Sr2MgAs2 in Cmc2_1
functional: r2SCAN+rVV10
phonon entropy S_ph(50 K): 21.5 J/(mol K)
phonon entropy S_ph(100 K): 67.0 J/(mol K)
phonon entropy S_ph(200 K): 137.5 J/(mol K)
phonon entropy S_ph(298 K): 183.5 J/(mol K)
phonon entropy S_ph(600 K): 268.5 J/(mol K)
phonon entropy S_ph(1000 K): 332.0 J/(mol K)

LaNbPO in P4/nmm, (100) surface, 8.0 Å film
functional: PBEsol+DMFT
Sommerfeld constant: 11.320 mJ/(mol K²)

PdAsSe4 in P2/m
functional: r2SCAN+rVV10
energy above the hull (EAH): 54 meV atom⁻¹
E_coh: 3.22 eV/atom
DOS at the Fermi level: 0.43 per eV per atom
unenhanced Sommerfeld coefficient γ: 6.06 mJ/(mol K²)
density: 6.24 g/cc

AlAs
functional: LDA
mean linear thermal expansivity at 300 K: 3.761 ppm/K
average Grüneisen parameter at 300 K: 0.524
heat capacity at constant pressure (300 K): 44.04 J/(mol K)
entropy at 298.15 K: 54.68 J/(mol K)
expt.: linear thermal expansion coefficient 5.2 10⁻⁶/K (sphalerite, 300 to 1100 K, mean, from lattice parameter data), Grüneisen parameter 0.66 (high-temperature value, thermal expansion), heat capacity 43.2 J/(mol K) (300 K, handbook value), standard entropy 60.2 J/(mol K) (cubic, 298 K)

Hf2Pd9Sn in P4/mmm
functional: r2SCAN
energy above the hull (EAH): 0.0 meV atom⁻¹
E_coh: 5.17 eV/atom
DOS at the Fermi level: 0.16 per eV per atom
unenhanced Sommerfeld coefficient γ: 4.6 mJ/(mol K²)
density: 12.51 g/cc
SOC-corrected formation energy: -0.760 eV/atom

Sn5Se7 in C2/m
functional: r2SCAN+rVV10, harmonic
ω_upper/ω_lower of the lowest phonon gap (r2SCAN, 1 if none): 1
zero-point vibrational energy (ZPVE) from the r2SCAN meta-GGA: 20.9 meV atom⁻¹
entropy of lattice vibrations at 298 K at the r2SCAN level: 526 J/(mol K)

Hf2CuN in Cmcm
functional: r2SCAN
energy above the hull (EAH): 44 meV atom⁻¹
E_coh: 6.40 eV/atom
DOS at the Fermi level: 0.35 per eV per atom
unenhanced Sommerfeld coefficient γ: 3.28 mJ/(mol K²)
density: 12.55 g/cc
SOC-corrected formation energy: -1.045 eV/atom

B2 CoAl in Pm-3m
functional: PBEsol+DMFT
Sommerfeld constant: 2.102 mJ/(mol K²)

In3Y4Fe2 in P2/m
functional: PBEsol+DMFT
Sommerfeld constant: 56.340 mJ/(mol K²)

MgRhSn3 in C2/m
functional: r2SCAN
energy above the hull (EAH): 86 meV atom⁻¹
E_coh: 3.62 eV/atom
DOS at the Fermi level: 0.31 per eV per atom
unenhanced Sommerfeld coefficient γ: 3.60 mJ/(mol K²)
density: 6.99 g/cc
SOC-corrected formation energy: -0.233 eV/atom

BiScO4 in P2/c
functional: r2SCAN, harmonic, at constant volume
harmonic phonon specific heat C_ph at 298 K using the r2SCAN functional: 115.8 J/(mol K)

ScVO4 in Cmcm, temperature: 300
functional: self-consistent phonons (a learned potential corrected by r2SCAN, on DFT's structure as the potential relaxed it when warm)
S_vib (300 K, SCPH, r2SCAN-corrected MLIP): 105.0 J/(mol K)
onset temperature of phonon stability (SCPH, ML potential corrected to r²SCAN): 0.0 K
σ^A (300 K, SCPH, r2SCAN-corrected MLIP, no zero-point motion): 0.18

AgSiBO4 in I-4
functional: r2SCAN
molar heat capacity at constant volume at 50 K: 20.3 J/(mol K)
molar heat capacity at constant volume at 100 K: 44.1 J/(mol K)
molar heat capacity at constant volume at 200 K: 80.5 J/(mol K)
molar heat capacity at constant volume at 298 K: 107.1 J/(mol K)
molar heat capacity at constant volume at 600 K: 148.4 J/(mol K)
molar heat capacity at constant volume at 1000 K: 163.8 J/(mol K)

CsEuFeO3 in Cmcm
functional: r2SCAN+U
energy above the hull (EAH): 116 meV atom⁻¹
DOS at the Fermi level: 0.42 per eV per atom
unenhanced Sommerfeld coefficient γ: 5.88 mJ/(mol K²)
density: 5.46 g/cc

ErCoC in P4_2/mmc, -0.8% uniaxial strain along [100]
functional: PBEsol+DMFT
Sommerfeld constant: 16.368 mJ/(mol K²)

Mg4PdPt in C2/m
functional: r2SCAN
energy above the hull (EAH): 65 meV atom⁻¹
E_coh: 3.36 eV/atom
DOS at the Fermi level: 0.32 per eV per atom
unenhanced Sommerfeld coefficient γ: 4.56 mJ/(mol K²)
density: 6.28 g/cc
SOC-corrected formation energy: -0.571 eV/atom